First-principles data

Q: What does r2SCAN+rVV10 give for the (201) surface of WO(P2O7) in C2/m (ending in O over 2 O, P (out of OP), half a plane of W, O (out of OP), 2 O and O)?
A: The outward displacement of the outermost O atoms relative to the slab centre is -0.01 Å.

Q: What does r2SCAN+rVV10 give for MnPt3Se8 in R-3m, rhombohedral (at 600 K)?
A: The κL ∥ a (within one 100 nm grain) is 9.2 W/m-K, the intragranular κ_lat along the b axis (grain size 100 nm) is 9.2 W/m-K and the phonon thermal conductivity in the c direction inside one 100 nm grain is 0.61 W/m-K.

Task: estimate the Boltzmann equation in r2SCAN result for Ca2ScNbO6 in P21/c (temperature: 300).
Answer: r2SCAN direction-averaged lattice thermal conductivity κL at room temperature 4.87 W/m-K, lattice thermal conductivity along the least conductive direction at room temperature (BTE, r2SCAN) 4.64 W/m-K, κph anisotropy ratio (max/min, 300 K, r2SCAN-BTE) 1.12, average frequency-normalised phonon linewidth at room temperature (Boltzmann transport, r2SCAN) 2.50 % and relative coherence contribution to the lattice thermal conductivity at room temperature (BTE, r2SCAN) 15.00 %

Task: estimate the DFT (r2SCAN) result for Y3ZnSn3 in C2/m, monoclinic.
Answer: avg. Bader charge (Y) 1.53 e, avg. Bader charge (Zn) -0.50 e and avg. Bader charge (Sn) -1.36 e

Task: estimate the hybrid DFT (HSE06) result for AgFeS2 in I-42d.
Answer: calculated smallest direct band-gap energy Eg,dir 2.12 eV and calculated fundamental gap including spin–orbit effects 1.87 eV
In the lab, AgFeS2 (I-42d) shows a band gap of 0.88 eV (nanostructure, optical measurements on nanowire ensembles).

Task: estimate the DFT (r2SCAN) result for Sc2MgPt2 in Immm, orthorhombic.
Answer: elastic tensor component C11 185 GPa, elastic tensor component C12 78.9 GPa, elastic tensor component C13 90.2 GPa, elastic tensor component C22 262 GPa, elastic tensor component C23 64.5 GPa and elastic tensor component C33 173 GPa

Q: What does DFT (r2SCAN) give for SrBON in P2_1/c, monoclinic (at 300 K)?
A: The κL ∥ a (within one 100 nm grain) is 1.7 W/m-K, the intragranular κ_lat along the b axis (grain size 100 nm) is 2.3 W/m-K and the phonon thermal conductivity in the c direction inside one 100 nm grain is 1.4 W/m-K.

Q: What does DFT (r2SCAN) give for BiCu2O2(PO4) in Pnma (at 600 K)?
A: The κL ∥ a (within one 100 nm grain) is 0.77 W/m-K, the intragranular κ_lat along the b axis (grain size 100 nm) is 2.3 W/m-K and the phonon thermal conductivity in the c direction inside one 100 nm grain is 1.1 W/m-K.

Task: estimate the r2SCAN with HSE06 band edges result for Mg2La deposited on GaN(000-1) (remark: this method failed its lab check).
Answer: electron barrier height 0.35 eV and hole barrier height 2.80 eV

Task: estimate the r2SCAN + spin-orbit coupling result for electrons in CeTi2O6 in C2/c (remark: The undoped crystal's own electrons and holes change the coefficient by 10 μV/K or more up to 10¹⁹ per cm³ at 900 K, and the second set's often at heavier doping and lower temperature too. Those values hang on the gap, and on giving electrons and holes the same relaxation time. r2SCAN usually makes a gap too narrow. HSE06 gives these bands a gap of 3.08 eV; The electrons are so heavy that they may hop rather than move in bands, which the calculation assumes).
Answer: S (300 K, doping 1e+18 cm⁻³) -849 μV K⁻¹, S (300 K, doping 1e+19 cm⁻³) -651 μV K⁻¹, S (300 K, doping 1e+20 cm⁻³) -452 μV K⁻¹ and S (300 K, doping 1e+21 cm⁻³) -252 μV K⁻¹

Task: estimate the OFR2 result for TaNiGe in Pnma.
Answer: mean density of states in a window of roughly ±0.4 eV centred on EF 0.546 states/eV per atom

Q: What does DFT (LDA) give for Sr2Rh in Fm-3m, cubic?
A: The lowest Γ-point phonon frequency excluding acoustic modes (imaginary reported as negative) is 107.5 1/cm.